Mg2PtZn (#63) / r2SCAN / real relative permittivity (n² − k²) at 633 nm: -12 / optical dielectric constant (imaginary part, 633 nm): 21
CaFe2TeO6 (#36) / r²SCAN+U / computed electronic band gap: 2.72 eV
lead sesquioxide (#14) / r2SCAN / formation enthalpy: -1.09 eV per atom [experiment: formation enthalpy = -491.7 kJ/mol (298 K)]
fergusonite terbium tantalate, F(O), site 8f at 0.16 0.29 0.66 / r²SCAN with HSE06 band edges / FWHM at 300 K of the luminescence from hole capture by a centre of charge 0: 0.69 eV
Ca2Zn2Ge (C2/m) / r2SCAN / intensity reflection coefficient at 450 nm: 51 % / intensity reflection coefficient at 550 nm: 48 % / intensity reflection coefficient at 633 nm: 50 % / intensity reflection coefficient at 650 nm: 51 %
CrRu2ZnGa (Pmmn) / BEEF-vdW / computed electronic band gap: 0.00 eV
LaIrSiP (#129) / HSE06 / min. optical phonon freq. at Γ (imag. as negative): 72.23 1/cm
NbCo6Al5 (#65) / r2SCAN / Nb 4d electron count per atom (filled states): 4.3 / Nb 4d-band center vs. EF (occupied states): -3.49 eV / Co 3d electron count per atom (filled states): 8.0 / Co 3d-band center vs. EF (occupied states): -2.26 eV / Al 3p electron count per atom (filled states): 2.4 / Al 3p-band center vs. EF (occupied states): -4.25 eV
Mg3In12Sn (P4/mmm) / r2SCAN / ρλ along the worst axis: 13.7 ×10⁻¹⁶ Ω m²
BaSrCeBiO6 (#2), pH: 7 / a Pourbaix diagram (r²SCAN+rVV10, with tabulated energies of ions and oxides) / thermodynamic driving force for aqueous decomposition at pH 7 and a potential of 1.23 V: 0.35 eV per atom / fraction of non-O, non-H atoms dissolved or released as gas at pH 7 and 1.23 V: 50 % / PBR based on oxygen-containing solid products (pH 7, 1.23 V): 0.5
Sr6Bi3O2 (103) surface (#139), outermost layer Bi, subsurface 2 Sr / r²SCAN+rVV10 / work function: 3.77 eV
Cs4F3Br (#47) / HSE06 / volume: 34.0 Å³ per atom
I4/mmm TaNi2 (110)/Pm-3m HoTl (111) interface / r²SCAN+rVV10 / ideal work of separation: 2.76 J m⁻² / closest atomic contact across the interface: 2.44 angstrom / V_CPD: 1.91 eV
VWSb (#139) / r²SCAN+rVV10 / ρλ along the worst axis: 380 ×10⁻¹⁶ Ω m²
ordered InAs0.75P0.25 (#25) / HSE06 + spin-orbit coupling / intrinsic Saa(600 K): -366 μV K⁻¹ / intrinsic Saa(900 K): -232 μV K⁻¹ / intrinsic Seebeck coefficient along the c axis at 600 K: -394 μV K⁻¹ / intrinsic Seebeck coefficient along the c axis at 900 K: -251 μV K⁻¹
CaY2IrO6 (#14) / r2SCAN / elastic modulus c46: -6.7 GPa
BiMnIn2S6 (#2) / r2SCAN / volume: 24.1 Å³ per atom
CaZn2O3 (#119) / GW (G₀W₀@PBE) / computed electronic band gap: 2.78 eV
Cs2NaH (#166) / r²SCAN+rVV10 / ρ: 2.48 g/cm³ / decomposition energy (negative if stable): 70 meV/atom / atomisation energy per atom: 1.34 eV per atom / density of states at the Fermi energy: 0.44 per eV per atom
BaAs2 (#7), hole self-trapping / r²SCAN+rVV10 (remark: no self-trapped carrier was found) / self-trapping energy: 0.00 eV
Sr3ScCrO6 (#167) / r²SCAN + spin-orbit coupling / MAE per unit volume: -0.042 MJ/m³ / magnetic anisotropy energy (MAE): -0.039 meV per magnetic atom
La4IrPd2 (#12) / r2SCAN / plasma frequency: 3.01 eV / root-mean-square Fermi velocity: 3.65 ×10⁵ m/s / electrical resistivity times electron MFP: 21.1 ×10⁻¹⁶ Ω m² / minimum plasma frequency: 2.53 eV / maximum Drude plasma frequency: 3.56 eV / best-axis ρλ: 15.7 ×10⁻¹⁶ Ω m²
ZrTaAu (#129) / r2SCAN / average volume of zirconium atoms by Bader partitioning: 14.6 Å3 / average volume of tantalum atoms by Bader partitioning: 21.1 Å3 / average volume of gold atoms by Bader partitioning: 22.0 Å3
Ta2WRh (P4/mmm) / r2SCAN / interband ε2 at 0.5 eV: 57 / interband ε2 at 0.75 eV: 44 / interband ε2 at 1 eV: 37 / interband ε2 at 1.25 eV: 39 / interband ε2 at 1.5 eV: 36 / interband ε2 at 2 eV: 40